1. L12 AuPd3: PBEsol mean linear thermal expansion coefficient at 300 K 10.68 10⁻⁶/K, mean Grüneisen parameter at 300 K 2.318, heat capacity at constant pressure at 300 K 101.56 J/(mol K), entropy at 298.15 K 151.28 J/(mol K)
2. As3CSc5 (P6_3/mcm): PET-OMat, harmonic (on a structure that the potential relaxed and DFT didn't) ratio of the lowest phonon gap's upper edge to its lower (1 if there is no gap) by a learned potential 1.22, zero-point energy by a learned potential 39.2 meV per atom, vibrational entropy at 298 K by a learned potential 259.2 J/(mol K), harmonic heat capacity at 298 K by a learned potential 203.4 J/(mol K)
3. FeB4 (Pnnm), double counting: fixed, kelvin: 600: PBEsol+DMFT at 600 K with a fixed double counting, paramagnetic paramagnet's gap by DMFT 0.0 eV, mass enhancement by DMFT 1.2, electronic heat capacity coefficient γ by DMFT, per formula unit 5.0 mJ/(mol K²), paramagnet's largest lasting local moment along one axis by DMFT 0.2 μB, largest instantaneous local moment along one axis by DMFT 1.60 μB; vs expt.: FeB4 (Pnnm): band gap = 0 eV (a metal, no gap), Sommerfeld coefficient = 10.2 mJ/(mol K²) (from the specific heat)
4. B2 ClCs, at 6 GPa: PET-OMAD-S (machine-learned potential) mean linear thermal expansion coefficient at 300 K 18.45 10⁻⁶/K, mean Grüneisen parameter at 300 K 1.768, heat capacity at constant pressure at 300 K 49.78 J/(mol K), entropy at 298.15 K 83.60 J/(mol K); vs expt.: ClCs (B2, Pm-3m) at ambient pressure: linear thermal expansion coefficient = 49.5 10⁻⁶/K (303 to 348 K); ClCs (Pm-3m) at ambient pressure: Grüneisen parameter = 1.98 (298.15 K, thermodynamic), heat capacity = 52.48 J/(mol K) (300 K), standard entropy = 101 J/(mol K) (298 K)
5. BH4Li (P2_12_12_1): a learned potential, harmonic, on a structure that the potential relaxed and DFT didn't ratio of the lowest phonon gap's upper edge to its lower (1 if there is no gap) by a learned potential 1.03, zero-point energy by a learned potential 189.6 meV per atom, vibrational entropy at 298 K by a learned potential 70.2 J/(mol K); vs expt.: BH4Li (orthorhombic, Pnma): standard entropy = 76 J/(mol K)
6. Ga3Ti5 (I4/mcm), double counting: fixed, kelvin: 600: PBEsol+DMFT at 600 K with a fixed double counting magnetic ions' share of the states at the poorer edge of the gap by DMFT, taken as 0 if there is no gap or a wide band sets it 0.0 %, electronic heat capacity coefficient by DMFT 36.8 mJ/(mol K²)
7. CuPt-ordered InSb0.5As0.5: PBEsol, quasi-harmonic to first order, at constant pressure heat capacity at constant pressure at 300 K by PBEsol 48.2 J/(mol K)
8. BLi3O3 (P6_3/m): PBEsol, harmonic ratio of the lowest phonon gap's upper edge to its lower (1 if there is no gap) by PBEsol 1.02, zero-point energy by PBEsol 94.7 meV per atom, vibrational entropy at 298 K by PBEsol 92.4 J/(mol K)